Simulation summary

With r2SCAN+rVV10, we obtain for Ca2PtBi [P4/mmm] a quadrupole coupling size (Bi) of 581 MHz and a highest NQR line (Bi) of 96.8 MHz.
Calculations on Sr2NiCu3As4 [P-4m2] with r²SCAN yield a permittivity at 633 nm (ε1) of -1.6 and a permittivity at 633 nm (ε2) of 4.9.
With HSE06, we obtain for NaTl2BiF6 [P21/c] a calculated least direct gap of 5.32 eV.
Calculations on Ti2NbC3 [P-3m1] (double counting: fixed, bands: pbesol, kelvin: 600) with PBEsol+DMFT at 600 K with a fixed double counting yield a magnetic ions' share of the states at the poorer edge of the gap by DMFT, taken as 0 if there is no gap or a wide band sets it of 0.00 %.
With r²SCAN, we obtain for Mg2CuAl [P63/mmc] (remark: metallic, and in good metals electrons carry most of the heat) a bulk over shear modulus of 1.52, a longitudinal sound speed of 6.19 km/s, a transverse sound speed of 3.66 km/s, a mean sound speed of 4.06 km/s, a Debye temperature of 467 K and a minimum lattice thermal conductivity of 1.1 W/(m K).
Calculations on Ti10NiSb5 [I422] with r²SCAN yield an interband ε2 (3 eV) of 13 and an interband ε2 (5 eV) of 9.4.
Calculations on Sr on the Mg site (SrMg) in SrMg2S3 [P-3m1] (in the growth that favours it most) with r2SCAN with HSE06 band edges yield a formation energy with Fermi level at valence band top (charge +1) of 0.28 eV and a formation energy with Fermi level at valence band top (charge 0) of 0.45 eV.
With r²SCAN, we obtain for LaPtAl [Pnma] a vibrational free energy (50 K) of 25 meV/atom, a vibrational free energy (100 K) of 19 meV/atom, a vibrational free energy (200 K) of -5 meV/atom, a vibrational free energy (298 K) of -41 meV/atom, a vibrational free energy (600 K) of -194 meV/atom and a vibrational free energy (1000 K) of -456 meV/atom.
Calculations on Mo(110) on top of rock salt-type MgO(001) with r2SCAN+rVV10 (remark: this method failed a lab check: a work of adhesion's change between two substrates) yield a work of separation of 0.990 J/m², a work of adhesion (at most twice the metal's surface energy) of 0.986 J/m² and a contact angle of 135 degrees.
Calculations on Cu8Zn2Al [C2/m] with r²SCAN yield a mean Bader basin volume (Cu) of 12.7 Å³, a mean Bader basin volume (Zn) of 11.9 Å³ and a mean Bader basin volume (Al) of 7.1 Å³.
With MACE-MPA-0 (machine-learned potential), we obtain for In2Al2AsSb3 [R3m] (on the lattice of In2Al2PSb3) a lowest optical phonon at the zone centre (negative if imaginary) of 27.84 cm⁻¹.
Calculations on the Al–Zr antisite pair in Heusler Co2ZrAl (charge: 0) with r²SCAN yield an energy to exchange two nearby atoms of 2.13 eV.
Calculations on Ni2Ge(001) [Pnma]/AlN(10-10) [P63mc] with r2SCAN+rVV10 with HSE06 band edges (remark: this method failed a lab check: a barrier's change between two metals on one substrate) yield an electron barrier of 3.35 eV and a hole barrier of 2.30 eV.
Calculations on KFeTa2O6 [Fm-3m] with r²SCAN (remark: not the ground state) yield a calculated band gap of 0.0 eV.
With r²SCAN, we obtain for Rh2AlB2 [Cmmm] a bulk modulus of 231 GPa.
With r2SCAN+rVV10, we obtain for C13H15N3O8 [P-1] a nearest neighbours (H–O) of 0.97 Å, a nearest neighbours (H–N) of 1.04 Å, a nearest neighbours (C–H) of 1.08 Å, a nearest neighbours (C–O) of 1.23 Å, a nearest neighbours (C–N) of 1.32 Å and a nearest neighbours (C–C) of 1.38 Å.
With r2SCAN+U, we obtain for BaMnMoO6 [P312] a hole mass (in the ab plane) of 2.6 m_e and a hole mass (along c) of 4.7 m_e.
With PBEsol, we obtain for Ga3BP3Sb [Amm2] a lowest optical phonon at the zone centre (negative if imaginary) of 74.11 cm⁻¹.
With r²SCAN, we obtain for Ti5Mo4 [P-3m1] a lattice constant a of 4.586 Å, a lattice constant c of 7.946 Å, a density of 7.151 g/cm³, a mean distance to the nearest neighbour of 2.528 Å, a shortest distance from Ti to its first shell of neighbours of 2.511 Å and a longest distance from Ti to its first shell of neighbours of 3.248 Å.
Calculations on SrAlH4I [C2/m] with r²SCAN yield a quadrupole coupling size (Al) of 6.89 MHz, a highest NQR line (Al) of 2.00 MHz, a field gradient Vzz (I) of -8.00 ×10²¹ V/m², a field gradient's asymmetry (I) of 0.36, a quadrupole coupling size (I) of 133 MHz and a highest NQR line (I) of 39.0 MHz.
Calculations on a randomly mixed alloy of Pb0.5La0.5Te [Fm-3m] with r2SCAN+rVV10 (remark: The cell didn't keep the structure that is given, since its atoms moved up to 1.4 Å from their sites, so its values are those of a distorted form) yield a mixing energy of 18.2 meV/atom, an interaction parameter of 0.146 eV per shared site, a density of 7.11 g/cm³ and a volume above Vegard's law of 3.5 %.
With r²SCAN, we obtain for Ti2ZnN [P63/mmc] (+2% biaxial strain in the (0001) plane, other dimensions held) a lowest optical phonon at the zone centre (negative if imaginary) of 82.00 cm⁻¹.
Calculations on KNaCd2Bi2 [P4mm] with r²SCAN yield a lattice constant a of 4.806 Å, a lattice constant c of 8.278 Å, a density of 6.122 g/cm³, a mean distance to the nearest neighbour of 3.193 Å and a mean distance from Bi to its 4 nearest neighbours of 3.043 Å.
Calculations on YAlSi2 [P-3m1] with r²SCAN yield a formation energy of -0.5 eV per atom.
With r2SCAN+rVV10, we obtain for Cs2Cu2GeBr6 [C2/m] a hole mass (at 13° from [10−1]) of 1.4 m_e, a hole mass (along b) of 1.9 m_e and a hole mass (at 21° from [101]) of 4.3 m_e.
With PBEsol, we obtain for B4PAsSb2 [Amm2] a lowest optical phonon at the zone centre (negative if imaginary) of 95.41 cm⁻¹.
Calculations on 2H-WSe2 with r2SCAN+D3(BJ) (remark: without LO-TO splitting) yield a highest zone-center phonon frequency of 311 cm⁻¹. Experiment gives it a highest zone-centre phonon of 310 cm⁻¹ (resonant Raman scattering).
With r²SCAN, we obtain for PbMgCr2O8 [P-3m1] an electrons per atom (filled shells, O 2p) of 4.8 and a band centre from the valence band top (filled shells, O 2p) of -2.22 eV.
Calculations on TlPHSe3 [C2/m] with HSE06 yield a calculated least direct gap of 1.84 eV, a calculated band gap with spin-orbit coupling of 1.72 eV and a calculated least direct gap with spin-orbit coupling of 1.82 eV.
With r²SCAN, we obtain for BaIn4Sn2 [P42/mnm] a states at the Fermi level of 0.36 per eV per atom.
Calculations on VCu2Zn3 [P4/mmm] with r²SCAN yield a reflectance (450 nm) of 59 %, a reflectance (550 nm) of 62 %, a reflectance (633 nm) of 62 % and a reflectance (650 nm) of 62 %.
Calculations on Ca6CuGa5 [Cmmm] with r²SCAN yield a resistivity times mean free path along worst axis of 16.5 ×10⁻¹⁶ Ω m².